{"compound": "tetragonal Zr15MgLi4N20", "space_group": "P4/m, No. 83", "system": "pH: 7", "method": "a Pourbaix diagram (r2SCAN, with tabulated energies of ions and oxides)", "energy above the Pourbaix hull at pH = 7 and E = 1.23 V [eV/atom]": 3.49, "fraction of atoms, not counting oxygen and hydrogen, that pass into solution or the gas phase at pH 7 and a potential of 1.23 V [%]": 62, "volume of oxygen-bearing solid decomposition products relative to the original volume at 1.23 V and pH 7": 1.2}
{"compound": "LaVN3", "space_group": "P1", "method": "DFT (r2SCAN)", "largest linear electro-optic coefficient [pm/V]": 9.91, "maximum n³r [pm/V]": 354, "highest n³r normalized by the relative permittivity in the field direction [pm/V]": 14.4}
{"compound": "P31c Si3N4(10-10) on top of Pm-3m SrMnO3(110)", "method": "r2SCAN+rVV10", "interface separation energy [J/m²]": 3.35, "shortest interfacial contact distance [Å]": 1.63, "interface dipole potential [eV]": 2.11}
{"compound": "LiRuCl6", "space_group": "C2/m", "method": "r2SCAN+rVV10", "average Li Bader charge [e]": 0.91, "average Ru Bader charge [e]": 1.57, "average Cl Bader charge [e]": -0.41}